According to r2SCAN, Sc4Cr2In3C3 in C2/c has a chromium electric field gradient (Vzz) of 3.51 ×10²¹ V/m², a ηQ(Cr) of 0.60, an unsigned quadrupole coupling constant (QCC) of Cr of 12.7 MHz and a Cr NQR frequency ν_NQR (highest line) of 6.75 MHz.
At the r2SCAN+rVV10 level, Ag3 Au1 Te2 in Ibam, No. 72 shows a real part of the dielectric constant at a wavelength of 633 nm of 12 and an imaginary part of the dielectric function at 633 nm of 15.
At the r2SCAN level, strontium tungstate in I41/amd, No. 141 (temperature: 300) shows a max. principal κL (300 K, BTE, r2SCAN) of 3.57 W/mK, an isotopically pure average lattice thermal conductivity at 300 K (r2SCAN, BTE) of 3.18 W/mK, a r2SCAN BTE 4ph share of heat-carrying phonon scattering at T = 300 K of 13.7 %, a Λ at κ_cum/κL = 0.5 (r2SCAN phonon BTE, 300 K) of 21.1 nm, a lattice thermal conductivity κa at 300 K from r2SCAN BTE calculations of 2.97 W/mK and a r2SCAN lattice thermal conductivity κL in the b direction at 300 K from the phonon Boltzmann equation of 2.97 W/mK. Experiment gives SrWO4 (I41/a) a thermal conductivity of 3.133 W/(m K) (in the basal plane, 303.15 K, laser flash diffusivity with DSC specific heat).
According to r2SCAN + SOC, Cs2 P3 in Fmmm, No. 69 (remark: The undoped crystal's own electrons and holes change the coefficient by 10 μV/K or more up to 10¹⁸ per cm³ at 900 K, and the second set's often at heavier doping and lower temperature too. Those values hang on the gap, and on giving electrons and holes the same relaxation time. r2SCAN usually makes a gap too narrow. HSE06 gives these bands a gap of 1.37 eV) has a carrier concentration n = p in the undoped material at 600 K of 3.3e+15 cm⁻³ and a carrier concentration n = p in the undoped material at 900 K of 2.4e+17 cm⁻³.
At the r2SCAN+rVV10 and r2SCAN level, Rb2 Se2 in P-62m, No. 189 shows a conduction-band Fröhlich electron–phonon coupling constant of 2.77, an electron polaron stabilization energy of 44 meV, a valence-band Fröhlich constant of 5.41, a hole polaron stabilization energy of 89 meV and a mean polar LO phonon energy of 15 meV.
At the r2SCAN+rVV10 level, Li1 Nd2 Rb1 Se4 in Cmcm, No. 63 shows a me* along a of 0.27 m_0, an electron effective mass along the b axis of 0.73 m_0 and an effective mass of electrons along the crystallographic c axis of 1.8 m_0.
At the r2SCAN level, ScPt2Sn in Cmcm shows a scandium electric field gradient (Vzz) of 2.93 ×10²¹ V/m², a ηQ(Sc) of 0.32, an unsigned quadrupole coupling constant (QCC) of Sc of 15.6 MHz, a Sc NQR frequency ν_NQR (highest line) of 3.30 MHz, a tin electric field gradient (Vzz) of 14.1 ×10²¹ V/m² and a ηQ(Sn) of 0.00.
At the mBEEF level, MnP-type PdGe in Pnma shows a formation energy from the elements of -0.58 eV per atom.
According to r2SCAN+rVV10, amorphous Si0.6B0.22Al0.13Zr0.05O1.825 (remark: a learned potential made the glass) has a gravimetric density of 2.325 g cm⁻³, a Young's modulus (Y) of 52.489 GPa, a cation coordination number (mean) of 3.852, an average nearest-neighbor bond length of 1.620 angstrom and a formation energy of -2.913 eV per atom.
According to HSE06, potassium manganese trifluoride in I4/mcm, No. 140 has a computed direct band gap of 5.32 eV.
At the r2SCAN level, Cu4 Ge4 Tb3 in Immm, No. 71 (remark: 4f moments left out) shows a magnetization M of 0.00 μ_B/atom.
At the r2SCAN level, ordered Hf1.5Zr0.5Pd in P4mm, No. 99 shows a Hf 5d partial density of states at the Fermi level per eV per Hf atom of 0.59, a Zr 4d partial density of states at the Fermi level per eV per Zr atom of 0.66 and a Pd 4d partial density of states at the Fermi level per eV per Pd atom of 0.21.
According to r2SCAN, YPd2Zn10 in Fmmm has a closest Zn–Zn contact distance of 2.56 angstrom, a shortest Pd–Zn bond length of 2.58 angstrom and a shortest Y–Zn bond length of 3.07 angstrom.
According to r2SCAN, Cs1 S4 Sb2 in P-1, No. 2 has a magnetization M of 0.00 μ_B/atom.
According to r2SCAN with HSE06 band edges, a substitutional N impurity at the O site in boron suboxide in R-3m, No. 166 (remark: further charges may be stable) has an emission linewidth at 300 K for hole capture by the -1 charge state of 0.29 eV.
At the r2SCAN level, Ag1 Au1 Ca1 Y1 in F-43m, No. 216 shows a reflectance at a wavelength of 450 nm of 35 %, a reflectance at a wavelength of 550 nm of 31 %, a reflectance at a wavelength of 633 nm of 57 % and a reflectance at a wavelength of 650 nm of 62 %.
At the r2SCAN+D4 level, In2 O5 Sr2 in I-42m, No. 121 shows a lowest optical phonon frequency at Γ (imaginary shown as negative) of 129.7 cm^-1, a relative permittivity εr (electronic contribution, averaged over directions) of 3.892, an isotropically averaged refractive index n(λ → ∞) of 1.973 and a birefringence Δn (ne − no) of 0.036.
At the r2SCAN level, Bi1 Ca3 Pt8 in R3m, No. 160 shows a closest Pt–Pt contact distance of 2.68 angstrom, a shortest Pt–Bi bond length of 2.97 angstrom and a shortest Ca–Pt bond length of 3.08 angstrom.
At the r2SCAN+rVV10 level, amorphous Si:H (58 at.% Si and 42 at.% H, ρ = 1.776 g/cm³) (remark: a learned potential made the glass) shows a cell pressure of 1.1 GPa.
At the r2SCAN level, La4 O8 Si1 in Pnma, No. 62 shows a B/G ratio of 2.68, a longitudinal wave speed cL of 5.50 km/s, a sound velocity vT (shear mode) of 2.75 km/s, a mean sound velocity vm of 3.08 km/s, a Debye temperature of 368 K and a minimum lattice thermal conductivity of 0.99 W/mK.
According to r2SCAN shifted to the HSE06 gap, K1 Nb1 O5 Si1 in C2/c, No. 15 has a long-wavelength index of refraction of 1.94, a high-frequency relative permittivity of 3.77, an index of refraction n for 589 nm light of 2.00, an optical anisotropy Δn in the long-wavelength limit of 0.146, a birefringence Δn at 589 nm of 0.164 and a νd of 23.
At the r2SCAN level, Al2 Mn1 Pd1 in P4/mmm, No. 123 shows a wavelength of the reflectance dip of 610 nm and a dip reflectance of 37 %.
According to r2SCAN+U shifted to the HSE06 gap, La2 Mg1 Mn1 O6 in R-3, No. 148 has a refractive index perpendicular to the c axis at 589 nm of 2.27 and a refractive index nc at 589 nm of 2.23.
At the r2SCAN level, LiAgIn2Se4 in Ama2 shows a volumetric mass density of 5.009 g cm⁻³, an avg. NN distance rNN of 2.552 angstrom, a length of lattice vector a of 8.552 angstrom, a b-axis length of 8.545 angstrom and a lattice parameter c of 11.98 angstrom.
At the r2SCAN level, Sc4PdGa2Al in R-3m shows an average interband ε₂ between 800 and 2500 nm of 27.
According to r2SCAN, Lu1 O12 Y7 in I212121, No. 24 has a lutetium electric field gradient (Vzz) of -12.3 ×10²¹ V/m², a ηQ(Lu) of 0.28, an unsigned quadrupole coupling constant (QCC) of Lu of 1036 MHz and a Lu NQR frequency ν_NQR (highest line) of 220 MHz.
According to r2SCAN, MnFe2CuN in P4/mmm has a DOS at EF of 0.38 per eV per atom.
According to r2SCAN, 3R beta-CuCNS (+2% uniaxial strain along [11-20], other dimensions held) has a lowest optical phonon frequency at Γ (imaginary shown as negative) of 115.7 cm^-1, a relative permittivity εr (electronic contribution, averaged over directions) of 4.520 and an isotropically averaged refractive index n(λ → ∞) of 2.126.
At the MS1 level, Cu2 Ni1 Sr1 in R3m, No. 160 shows a mean density of states in a window of roughly ±0.2 eV centred on EF of 0.450 states/eV per atom and an average Fermi velocity of 5.527 10⁵ m/s.
At the r2SCAN+rVV10 level, Pb1 Se4 in P1, No. 1 shows an average volume per atom of 28.6 Å³/atom.
According to HSE06 + SOC, mobile holes (h⁺) in As1 Au3 S3 in R3c, No. 161 has an absolute Seebeck coefficient S(T = 600 K) at doping level N = 1e+18 cm⁻³ of 652 uV/K, an absolute Seebeck coefficient S(T = 600 K) at doping level N = 1e+19 cm⁻³ of 454 uV/K, an absolute Seebeck coefficient S(T = 600 K) at doping level N = 1e+20 cm⁻³ of 266 uV/K and an absolute Seebeck coefficient S(T = 600 K) at doping level N = 1e+21 cm⁻³ of 124 uV/K.
At the r2SCAN level, Ni1 Pd6 Ta2 in P42/mnm, No. 136 shows an unscreened Drude plasma energy of 3.20 eV, an unscreened plasma energy (minimum over polarisation directions) of 3.09 eV, a lowest plasmon frequency of 10.06 eV, a percentage of solar radiation absorbed by an opaque slab of 42 %, a light transmittance τv of a 10 nm layer of 16 % and a hyperbolic bandwidth of 0.00 eV.